## Cs₄Hg₃In₄Te₁₂Zn (111̄) surface (C2/c)
r²SCAN results
remark: may be polar
surface energy: 0.26 J/m^2

## scandium platinum antimonide (ScPt₅Sb) (P4/mmm)
HSE results
calculated Eg^SOC: 0.00 eV

## Li₃VO₄·8H₂O (P1)
r2SCAN and r2SCAN+rVV10 results
remark: signs depend on the cell's orientation
r51: -1.16 pm/V
r53: 1.13 pm/V
r13: -1.12 pm/V
r31: 0.84 pm/V
r61: -0.50 pm/V
r42: 0.49 pm/V

## lanthanum yttrium oxide (LaYO₃) (P2₁/m)
WC results
remark: doubtful: it includes the strain energy of another functional's geometry
structural energy difference relative to the Pnma form: 63.44 meV atom⁻¹

## NiO₄Se₂Ta₂ (C2/c)
r2SCAN+rVV10 results
volume per atom: 15.4 A^3/atom

## yttrium niobium germanide (YNbGe) (I4/mmm)
r²SCAN results
yttrium 4d occupation number per atom: 2.1
occupied Y 4d band center relative to the Fermi level: -1.77 eV
niobium 4d occupation number per atom: 4.2
occupied Nb 4d band center relative to the Fermi level: -1.84 eV
germanium 4s occupation number per atom: 1.3
occupied Ge 4s band center relative to the Fermi level: -8.69 eV

## GeS₄Sc₂ (Pnma)
r²SCAN results
NN Ge–S separation: 2.37 Å
NN Sc–S separation: 2.50 Å

## MgRuGa intermetallic (Pmmm)
HISS results
volume per atom: 17.7 A^3/atom

## Zr₃Al intermetallic (Pm3̄n)
r²SCAN results
ωp: 3.49 eV
rms band velocity at the Fermi level: 3.37 ×10⁵ m/s
bulk resistivity × electron mean free path: 15.3 ×10⁻¹⁶ Ω m²
current spin polarization: 14 %

## MgCdTe2 (I-42d), Te vacancy
HSE results
transition level ε(+2/0) measured from the VBM: 1.30 eV
transition level ε(+2/0) measured down from the CBM: 1.15 eV
transition level ε(0/-2) measured from the VBM: 2.25 eV
transition level ε(0/-2) measured down from the CBM: 0.20 eV

## Ge₃N₄O₂Ti (P1)
r²SCAN results
average ε∞: 4.220
polarization-averaged long-wavelength refractive index: 2.054

## dysprosium iridium boride (DyIr₂B₂) (Fddd)
r²SCAN results
unscreened Drude ħω_p: 4.26 eV
smallest principal Drude plasma energy ħω_p: 3.56 eV
ħω of the lowest plasmon: 17.53 eV
solar absorptance at zero transmittance: 52 %
fraction of daylight transmitted by a 10-nm-thick film: 38 %
hyperbolic window width: 0.00 eV

## silver oxide (Ag₂O₃) (Fdd2)
HSE results
enthalpy of formation: 0.28 eV per atom
experiment: formation enthalpy 33.9 kJ/mol (298 K)

## Al₂AsSb (P4̄m2)
r2SCAN+rVV10 results
volume per atom: 25.8 A^3/atom

## Mn₂FeSn₃ intermetallic (Cmmm)
DFT-LDA results
lowest zone-center optical phonon frequency (negative if imaginary): 103.4 1/cm

## Ni8Zn2Sn (C2/m)
r²SCAN results
magnetization: 0.19 T
Fermi-level spin polarization: -30 %

## HfZrAg (P4/mmm)
GGA-PBEsol results
remark: without LO-TO splitting
highest optical phonon frequency at Γ: 189 1/cm

## MoW₃Rh₈ intermetallic (Pm)
HSE results
remark: doubtful: it includes the strain energy of another functional's geometry
ΔE vs. Cm order: -0.075 meV atom⁻¹

## FO₅SeSrV (Pbca), native F interstitial (Fᵢ)
r2SCAN with HSE06 band edges results
transition level ε(+1/0) measured from the VBM: 2.35 eV
transition level ε(+1/0) measured down from the CBM: 2.13 eV
transition level ε(0/-1) measured from the VBM: 2.66 eV
transition level ε(0/-1) measured down from the CBM: 1.82 eV

## CoNi₃Cu₂ intermetallic (P2/m)
MACE-MPA-0 (machine-learned potential) results
enthalpy of formation: 0.04 eV per atom

## sodium iron silicide (NaFe₂Si₂) (I4/mmm)
r²SCAN results
mass density: 4.33 g/cm^3
energy relative to the most stable decomposition products: 202 meV atom⁻¹
atomization energy per atom: 3.97 eV per atom
electronic density of states at the Fermi level N(EF): 0.43 per eV per atom

## calcium iridium oxide (Ca₅Ir₆O₁₈) (Im3̄)
r²SCAN results
remark: only rough, in a semimetal
ratio of the second-largest to the largest principal plasma energy: 0.88

## Ta₂Nb₂Mn intermetallic (I4/mmm)
r²SCAN results
Fermi-level DOS projected onto Ta 5d orbitals (per eV per Ta atom): 0.47
Fermi-level DOS projected onto Nb 4d orbitals (per eV per Nb atom): 0.82
Fermi-level DOS projected onto Mn 3d orbitals (per eV per Mn atom): 0.55

## O₈P₂RuTl (R3̄)
r²SCAN results
phosphorus 3p occupation number per atom: 1.1
occupied P 3p band centre relative to the VBM: -5.59 eV
oxygen 2p occupation number per atom: 4.9
occupied O 2p band centre relative to the VBM: -3.52 eV

## C5H5ClCuN2O3 (C2/c)
HSE results
calculated minimum direct band gap: 3.42 eV

## CsO₈PrSe₂ (P3̄)
r²SCAN results
mean Bader effective charge QB of Cs: 0.92 e
mean Bader effective charge QB of Pr: 2.39 e
mean Bader effective charge QB of Se: 3.01 e
mean Bader effective charge QB of O: -1.17 e

## bismuth chromium oxide (BiCrO₃) (P1̄)
r2SCAN+U results
maximum local moment m_max: 2.40 μB
magnetization: 0.00 T
E(lowest non-FM order) − E(FM): -30 meV per magnetic atom
experiment: BiCrO3 (C2/c): saturation moment per atom 0.01 μB (in a saturating field, approximate weak net moment of antiferromagnet, below 120 K); BiCrO3 (C2/c): ordered moment 2.55 μB (for Cr, by neutron diffraction)

## Ni₃Cu₂Ga intermetallic (P3̄m1), (101̄0) surface plane, t_film = 10.3 Å
DFT-LDA results
calculated bandgap: 0.00 eV

## Be2TeSe (P-4m2)
r²SCAN results
per-axis rms displacement of Be atoms from equilibrium at 0 K: 0.069 Å
per-axis rms displacement of Te atoms from equilibrium at 0 K: 0.035 Å
per-axis rms displacement of Se atoms from equilibrium at 0 K: 0.040 Å

## potassium lithium holmium chloride (K₂LiHoCl₆) (P2₁/c)
r2SCAN+rVV10 results
electron density-of-states effective mass: 7.6 m_0
NC (300 K): 5.2e+20 per cm³
E_CB2 − E_CB1: 0.00 eV
effective mass of holes: 6.1 m_0
density-of-states mass md* for holes: 13 m_0
hole effective density of states (Nv) at room temperature: 1.2e+21 per cm³

## SrScO(BO3) (Pnma)
r²SCAN results
main component Vzz of the EFG tensor at Sr: 7.63 ×10²¹ V/m²
EFG asymmetry parameter η at the Sr site: 0.85
absolute value of the nuclear quadrupole coupling constant of strontium: 56.3 MHz
max. NQR freq. (Sr): 8.82 MHz
main component Vzz of the EFG tensor at Sc: 5.06 ×10²¹ V/m²
EFG asymmetry parameter η at the Sc site: 0.21

## tetragonal GeO₂(110) grown on CdZnTe₂(100) [zincblende (110)]
r2SCAN+rVV10 results
ideal work of separation (W_sep): 0.853 J/m^2
shortest film–substrate distance: 2.24 Å
interface dipole Δ: 1.12 eV